Calculated properties

We ran r²SCAN+U shifted to the HSE06 gap on Li3Fe2(PO4)3 (lithium iron(III) phosphate) [P21/c] and found that its zero-frequency electronic refractive index is 1.72, its electronic contribution to the dielectric constant is 2.95, its index of refraction n for 589 nm light is 1.76, its zero-frequency electronic birefringence Δn(0) is 0.014, its optical birefringence at 589 nm is 0.016 and its V_d is 23.
We ran MACE-MPA-0 (machine-learned potential) on Zr2Zn [P63/mmc] and found that its softest optical mode frequency at q = 0 (negative if unstable) is 50.39 cm^-1.
We ran AM05 on B1 Ga1 Hf1 Ti2 [P4/mmm] and found that its calculated E_gap is 0.0 eV.
When μ-Nb6Ni7 is calculated with SevenNet-0 (machine-learned potential), the V/N is 14 Å3/atom.
When monolayer WSSe (S side down) on AuIn2(111) is calculated with r²SCAN+rVV10 with HSE06 band edges (remark: this method failed a lab check: a barrier's change between two contacts, against spectra), the n-type Schottky barrier height is 0.407 eV and the p-type Schottky barrier height is 1.52 eV.
We ran HSE06+SOC on hole-type charge carriers in Ag1 In2 Sb1 Te2 [Cmc21] and found that its thermopower S with 1e+18 carriers/cm³ at 900 K is -118 uV/K, its thermopower S with 1e+19 carriers/cm³ at 900 K is 246 uV/K, its thermopower S with 1e+20 carriers/cm³ at 900 K is 217 uV/K and its thermopower S with 1e+21 carriers/cm³ at 900 K is 74 uV/K.
When H4 Hf1 Pu1 [P4/mmm] is calculated with r²SCAN, the bandgap calculated with spin–orbit coupling (SOC) is 0.00 eV.
We ran r²SCAN on TlCeMnS3 [Pnma] and found that its energy above hull (E_hull) is 10 meV/atom, its cohesive energy of the solid is 4.52 eV atom⁻¹, its density ρ is 5.59 g/cm3 and its spin-orbit-corrected formation energy per atom is -1.472 eV atom⁻¹.
We ran HSE06+D3 on a nanosheet of Hf2 S4 Se2 Zr1 [C2] (2-layer) and found that its surface electron affinity is 5.0 eV.
We ran r²SCAN on B1 Ca1 Ir2 Zn2 [P4/mmm] and found that its unscreened Drude plasma frequency ħω_p is 4.17 eV, its minimum unscreened plasma energy over polarizations is 3.99 eV, its lowest-energy plasmon is 14.55 eV, its solar absorptivity of the opaque material is 54 %, its T_lum (film thickness 10 nm) is 38 % and its width of the hyperbolic region is 0.00 eV.
When ordered Mg0.5Zn1.5Au [Immm] is calculated with r²SCAN, the density of states at the Fermi level is 0.29 per eV per atom.
In the lab, Ba1 Fe2 Se3 (Pnma) shows a band gap of 0.25 eV (single crystal, 300 K, optical conductivity onset from reflectivity). We ran B3LYP on Ba1 Fe2 Se3 [Pnma] and found that its calculated minimum vertical gap between the valence and conduction bands is 2.35 eV.
We ran r²SCAN on As4 Ca1 Cu6 [I4/mmm] and found that its V/N is 16 Å3/atom.
When AgRhTeO6 [P-31c] is calculated with r²SCAN, the plasma energy is 0.83 eV, the rms electron group velocity at E_F is 0.94 ×10⁵ m/s, the product of electrical resistivity ρ and carrier mean free path λ is 72.3 ×10⁻¹⁶ Ω m², the smallest intraband plasma frequency is 0.83 eV, the maximum plasma energy ħω_p is 0.85 eV and the ρ × λ (best axis) is 71.6 ×10⁻¹⁶ Ω m².
In the lab, MgNb2O6 (Pbcn) shows a density of 4.99 g/cm³ (magnocolumbite). When columbite magnesium niobate is calculated with r²SCAN, the elastic shear modulus is 75.9 GPa, the E-modulus is 195 GPa, the lateral contraction ratio ν is 0.28, the density ρ is 4.98 g/cm3, the B is 149 GPa and the universal anisotropy index A^U is 0.19.
When ordered W0.125Mo0.875 [R-3m] is calculated with r²SCAN, the plasma energy is 7.39 eV, the rms electron group velocity at E_F is 7.98 ×10⁵ m/s, the product of electrical resistivity ρ and carrier mean free path λ is 8.00 ×10⁻¹⁶ Ω m², the smallest intraband plasma frequency is 7.38 eV, the maximum plasma energy ħω_p is 7.41 eV and the ρ × λ (best axis) is 7.93 ×10⁻¹⁶ Ω m².